Computed values

LiCa2NTe (No. 123) by HSE12 => calculated min. direct gap 1.616 eV
Sr3Ag2Mg2P4 (strontium silver magnesium phosphide) (No. 164), -1% (10-10) biaxial strain by optB86b-vdW => calculated min. direct gap 0.569 eV
Sn5SSe3Te (No. 160), using the Pb5SSe3Te cell parameters by N12 => calculated min. direct gap 0.421 eV
Ba2SrTi3O9 (barium strontium titanium oxide) (No. 156) by DSH => calculated min. direct gap 4.957 eV
Pb2ZrHfO6 (lead zirconium hafnium oxide) (No. 99) by r2SCAN meta-GGA => calculated min. direct gap 3.075 eV
KIn3I4 (Cmmm) by HSE06 hybrid DFT => calculated min. direct gap 2.091 eV
ZnAs2 (zinc arsenide) (No. 96), (001) face, d_slab = 9.7 Å by HISS => calculated min. direct gap 2.401 eV; vs observed: bulk ZnAs2 (P21/c): band gap = 1.05 eV (a direct gap, at an unstated temperature, from exciton absorption spectra)
Cu2Bi2O2SSe (No. 99) by DSH => calculated min. direct gap 1.630 eV; vs observed: BiCuOS0.5Se0.5 (alloy, P4/nmm): band gap = 0.89 eV (infrared diffuse reflectance)
Cs2AuAs (Cmcm), at 6 GPa by HISS+SOC => calculated min. direct gap 1.326 eV
scheelite-type CaMoO4, (110) plane strained biaxially by +1%, remaining dimensions unchanged by HSE06 hybrid DFT => calculated min. direct gap 5.065 eV, energy relative to the unstrained structure 1.400 meV/atom, average of the two in-plane principal stresses (tension taken as positive) 1.675 GPa; vs observed: unstrained CaMoO4 (I41/a): band gap = 4.76 eV (single crystal, optical absorption edge)
TiSiC2 (P-4m2), -1% uniaxial strain along [110] by DFT (PBEsol) => calculated min. direct gap 0.347 eV
α-SnS (No. 62) by MS-B86bl => calculated min. direct gap 1.269 eV; vs observed: smallest direct gap = 1.3 eV (orthorhombic)
titanite-type CaGe2O5 (C2/c), +5.4% shear strain between [100] and [010] by HSE06 hybrid DFT => calculated min. direct gap 4.636 eV, energy relative to the unstrained structure 6.373 meV/atom, τ 3.313 GPa
Mg3VO4 (magnesium vanadium oxide) (No. 13), -1.2% (100) biaxial strain by evGW0@r²SCAN => calculated min. direct gap 3.524 eV
PoSbBr (No. 156) by rev-vdW-DF2 => calculated min. direct gap 0.202 eV
beta-CuCNS (No. 160) by r²SCANh => calculated min. direct gap 3.392 eV; vs observed: CuCNS (rhombohedral beta-CuCNS, R3m): smallest direct gap = 3.84 eV (film, UV-vis absorption)